As measured, AlGa3N4 (alloy, P63mc) has a band gap of 3.95 eV (film, 106 nm, 300 K, spectroscopic ellipsometry). When AlGa3N4 [P-43m] (+1.6% uniaxial strain parallel to [001]) is calculated with MN15-L, the computed smallest direct gap is 2.827 eV. We ran sX-LDA on Be3Hg2S6Zn [P3m1] (-1.2% (0001) biaxial strain) and found that its computed smallest direct gap is 0.808 eV, its energy relative to the unstrained cell is 2.723 meV/atom and its mean in-plane stress, positive in tension is -1.696 GPa. When a Bi2S2Se(010) slab [Immm] (11.1-Å-thick slab) is calculated with N12-SX, the computed smallest direct gap is 1.727 eV. We ran r2SCAN+D3(BJ) on Cl4H2Si2 [P2_1/c] and found that its computed smallest direct gap is 5.012 eV. When GeLiNO [Pmmn] is calculated with PBE0-1/3, the computed smallest direct gap is 4.805 eV. When Lu2S3 [Pnma] (lattice parameters set to Sb2S3 values) is calculated with DSH, the computed smallest direct gap is 3.174 eV. When O4SiZn2 (willemite, R-3) is measured, the band gap is 5.4 eV. When O4SiZn2-II is calculated with DD-r2SCANH, the computed smallest direct gap is 6.491 eV. Experimentally, Al0.5In0.5P (alloy, F-43m) has a smallest direct gap of 2.61 eV (film, 6e+17 carriers per cm³, p-type cladding layer in laser structure, photoreflectance). We ran r2SCANh on AlInP2 [P-4m2] (biaxially strained by +3% in the (100) plane, cell otherwise fixed) and found that its computed smallest direct gap is 2.014 eV. When C26H17F2NO4 [P-1] is calculated with HSE06+D3(BJ), the computed smallest direct gap is 3.822 eV. We ran DSH on GeSc2Se4 [Fd-3m] and found that its computed smallest direct gap is 1.399 eV. We ran SCAN+rVV10 on Cs3RbN6Br2 [P4] and found that its computed smallest direct gap is 4.514 eV. When Mg2Te3Zn [Cc] is calculated with HSE06, the computed smallest direct gap is 2.850 eV. When KNbO3 [P4mm] is calculated with rSCAN, the computed smallest direct gap is 2.939 eV. When lautite (AsCuS) is calculated with HSE06 (remark: doubtful), the computed smallest direct gap is 0.870 eV. We ran MGGAC on C4Cl3CoO4Pb [R3] and found that its computed smallest direct gap is 2.461 eV. When C6H12N3OP [R3m] (at 4 GPa) is calculated with rVV10, the computed smallest direct gap is 3.998 eV. We ran rVV10 on C2H4N2O2 [P2_1/c] (at 3 GPa) and found that its computed smallest direct gap is 3.260 eV. When C4Br4S3 [P-1] is calculated with LDA, the computed smallest direct gap is 1.208 eV. When GePb5Se6 [C2/m] is calculated with AM05, the computed smallest direct gap is 0.263 eV. When CuGaTe2 (I-42d) is measured, the hole mass is 0.65 m_e (powder, doped, 300 K, density-of-states mass from measured Seebeck and Hall data). When unstrained CuGaTe2 (chalcopyrite, I-42d) is measured, the band gap is 1.24 eV. We ran HSE06 on chalcopyrite CuGaTe2 [I-42d] (-1.5% uniaxial strain parallel to [100]) and found that its computed smallest direct gap is 1.330 eV, its hole mass (harmonic mean over directions) is 0.204 m_e, its energy relative to the unstrained cell is 0.918 meV/atom and its uniaxial stress, positive in tension is -0.703 GPa. When sanmartinite (O4WZn) (+1% uniaxial strain parallel to [010]) is calculated with TASK, the computed smallest direct gap is 3.878 eV. When LT-GePtTi (+1.6% (001) biaxial strain) is calculated with PBEsol+SOC, the computed smallest direct gap is 1.451 eV. When a Cl6MgRbRh(11-20) slab [P312] (12.5-Å-thick slab) is calculated with HISS, the computed smallest direct gap is 3.421 eV. We ran r2SCAN on As4Ga4HgS [R3m] (-2.4% (10-10) biaxial strain) and found that its computed smallest direct gap is 0.796 eV. We ran GLLB-SC on CuPN2 [I-42d] and found that its computed smallest direct gap is 4.121 eV. When Cl3Lu [P6_3/m] (lattice parameters set to NpCl3 values) is calculated with HSE06, the computed smallest direct gap is 5.903 eV. When unstrained CrSi2 (P6222) is measured, the smallest direct gap is 0.67 eV (optical absorption). We ran GW (G₀W₀@PBE) on C40 CrSi2 [P6_222] (+1% uniaxial strain parallel to [0001]) and found that its computed smallest direct gap is 0.737 eV. We ran HSE12s on F6Fr3Y [I4/m] and found that its computed smallest direct gap is 7.988 eV. We ran QSGW on B2NP [R3m] (biaxially strained by +4.5% in the (10-10) plane, cell otherwise fixed) and found that its computed smallest direct gap is 1.975 eV. When CsAlTe2 [I4/mcm] is calculated with GW (G₀W₀@r2SCAN), the computed smallest direct gap is 3.583 eV. When Ag2CdGeSe3Te [Cm] is calculated with HSE12s, the computed smallest direct gap is 0.815 eV. When GaN2Sc [R3m] (lattice parameters set to ScAlN2 values) is calculated with HSE06, the computed smallest direct gap is 3.595 eV.